Calculated properties

HfTiGa3Sb (Cmcm) by r2SCAN -> net magnetic moment 0.00 μB per atom
Cs2TeI6 (P-3m1) by r²SCAN+rVV10 -> density 4.78 g/cm³, energy above competing phases 37 meV/atom, cohesive energy 2.34 eV/atom [experiment: Cs2TeI6 (cubic, Fm-3m): density 4.7 g/cm³]
AlHg$_2$Li$_2$ (R-3m, #166) by r2SCAN -> density 8.16 g/cm³, energy above competing phases 57 meV/atom, cohesive energy 1.78 eV/atom, states at Fermi level 0.21 per eV per atom
B2 thallium monochloride by r²SCAN+rVV10 -> lowest optical vibration at Γ 61 cm⁻¹, highest vibration at Γ, with the longitudinal shift 169 cm⁻¹, mean frequency of the polar vibrations 61 cm⁻¹
2H-tungsten(IV) selenide by r²SCAN, averaged at 300 K -> mean hole mass 0.84 mₑ [experiment: WSe2 (single layer, P63/mmc): hole mass 0.54 m_e (monolayer, film, ARPES)]
Cu$_2$K$_3$O$_2$Rb$_3$ (P-4m2, #115) by SevenNet-0 (machine-learned potential) -> volume 33.4 Å³ per atom
L12 GeNi$_3$, +2.4% uniaxial strain along [111], other dimensions held by PBEsol -> mean distance to the nearest neighbour 2.493 Å, shortest distance from Ge to its first shell of neighbours 2.493 Å, longest distance from Ge to its first shell of neighbours 2.533 Å
Be$_2$N$_2$Zn (Cm, #8) by r²SCANh -> calculated band gap 3.89 eV
ordered W$_{0.5}$Mo$_{0.5}$S$_2$ (Pmmn, #59), two-dimensional structure, 2 layers by PBE+D3(BJ) -> cleavage energy 0.56 J/m²
ordered Si$_{0.1875}$Ge$_{0.8125}$ (P3m1, #156) by HSE06 -> calculated band gap 0.70 eV
Ti2Te2P, sheet, two layers, parallel, Te over P by rev-vdW-DF2 -> density of states within about 0.2 eV of the Fermi level 0.473 states/eV per atom
ordered LiBr$_{0.25}$Cl$_{0.75}$ (Pm-3m, #221) by PBEsol -> density 2.587 g/cm³, mean distance to the nearest neighbour 2.580 Å, lattice constant a 5.160 Å, mean distance from Cl to its 6 nearest neighbours 2.580 Å, mean distance from Br to its 6 nearest neighbours 2.580 Å
Ce3Si5 (P-62m) by r2SCAN (remark: the magnetic order is undecided) -> largest atomic moment 0.88 μB, magnetisation 0.20 T, size of the spin polarisation at Fermi level 6 %, lead of parallel spins over the best other order 0.0 meV per magnetic atom
AgBiBr$_6$Li$_2$ (C2, #5) by r²SCAN+rVV10 -> lowest optical vibration at Γ 47 cm⁻¹, highest vibration at Γ, with the longitudinal shift 269 cm⁻¹
lithium monoboride (Pn-3m, #224) by r2SCAN -> net magnetic moment 0.00 μB per atom
LaSi$_2$Tc$_2$ (I4/mmm, #139) by r2SCAN -> volume 18.4 Å³ per atom
AgCu$_2$Rh (P3m1, #156) by PBEsol -> volume 13.4 Å³ per atom
Al$_2$InP$_3$ (I-4m2, #119) by PBE0@PBE -> calculated band gap 2.88 eV
BSc$_6$Tl$_2$ (P-3m1, #164) by r2SCAN -> calculated band gap 0.00 eV
Mo$_3$N$_4$Nb (P-6m2, #187) by r2SCAN -> lowest optical phonon at the zone centre (negative if imaginary) 129.9 cm⁻¹
GeLi$_2$Te$_3$ (Imm2, #44) by HSE06 -> formation energy -0.60 eV per atom
Ag3Ni2F7 (P-1) by r²SCAN+U -> volume 14.1 Å³ per atom
Ga$_5$PdSr$_3$ (P-62m, #189), wavelength: 633, thickness: 10 by PBEsol -> chroma C* 13, share of sunlight that a flat surface absorbs 38 %, transmittance of daylight through a film 10 nm thick 50 %, width of the hyperbolic range of photon energy 0.00 eV, contrast of the reflectance between polarisations at 633 nm 30 points, mean absorption of a small sphere in water from 400 to 700 nm 26.7 μm² per μm³
IrRh$_2$Sb$_3$Te$_3$ (P2$_1$, #4) by HSE06 -> calculated band gap 0.56 eV